DFT results

modified-fluorite ruthenium(IV) oxide; r²SCAN; first moment of the normalized phonon density of states 424 cm^-1; equivalent Debye temperature for the first phonon frequency moment 814 K; maximum phonon gap width Δω_max 26 cm^-1; zero-point vibrational energy 78.9 meV per atom; cv at 298 K 0.395 J/(g K) [measured: RuO2 (P42/mnm): Debye temperature 544 K (single crystal, calorimetric, T^3 term of specific heat down to 2 K)]
FeNiGa (P3m1); r2SCAN + spin-orbit coupling; total spin magnetisation (μ₀M_spin) 0.97 T
CsTiPo2 (C2/c); r2SCAN+rVV10 shifted to the HSE06 gap; n∞ 2.48; electronic dielectric constant 6.16; 589 nm refractive index 2.90; birefringence Δn at long wavelengths 0.386; birefringence at a wavelength of 589 nm 0.832; photon energy at which the direct absorption coefficient reaches 1 μm⁻¹ 1.93 eV
RbCeTe2 (R-3m); r2SCAN+rVV10; single-axis rms displacement u_rms (Rb, 298 K) 0.144 Å; single-axis rms displacement u_rms (Ce, 298 K) 0.107 Å; single-axis rms displacement u_rms (Te, 298 K) 0.114 Å
CaYAgS3 (C2/m); r²SCAN (remark: has imaginary modes); electronic dielectric constant 6.25; refractive index (RI) 2.50; birefringence Δn 0.028; reflectance in the transparent region below the gap 0.184; electronic contribution to the polarizability 20.1 Å³ per formula unit; maximum polar-mode LO frequency ωLO 335 cm^-1
ZrVAt6 (P-31m); r2SCAN+rVV10; EFG Vzz (Zr) -2.50 ×10²¹ V/m²; η of the EFG at Zr 0.00; Zr quadrupolar coupling magnitude 10.6 MHz; highest pure quadrupole resonance frequency of zirconium 3.19 MHz; EFG Vzz (V) 0.47 ×10²¹ V/m²; η of the EFG at V 0.00
CeZn11 (I4_1/amd); r²SCAN; absorption cross section per particle volume (C_abs/V) for a small sphere immersed in water, 400 to 700 nm 9.1 μm²/μm³; absorption cross section per particle volume (C_abs/V) for a small sphere immersed in water, 700 to 1350 nm 3.0 μm²/μm³
Mg4InGa15 (P4/mmm); r²SCAN; R(450 nm) 89 %; R(550 nm) 90 %; R(633 nm) 90 %; R(650 nm) 90 %
AgMgCl4 (P2_1/c); r2SCAN+rVV10; average spin moment per Ag atom including induced moments 1 μ_B
Na2BiScO4 (P2/m); r²SCAN; energy above hull (E_hull) 95 meV per atom; cohesive energy (E_coh) 4.68 eV per atom; calculated density 5.66 g cm⁻³; heat of formation with spin-orbit effects included -2.143 eV per atom
Ti4AuAsN2 (P-6m2); PBEsol; formation energy -1.33 eV per atom
Ti3MoIr2 (Cmmm), -0.5% equibiaxial strain in (001); r²SCAN; softest optical mode frequency at q = 0 (negative if unstable) 111.3 cm^-1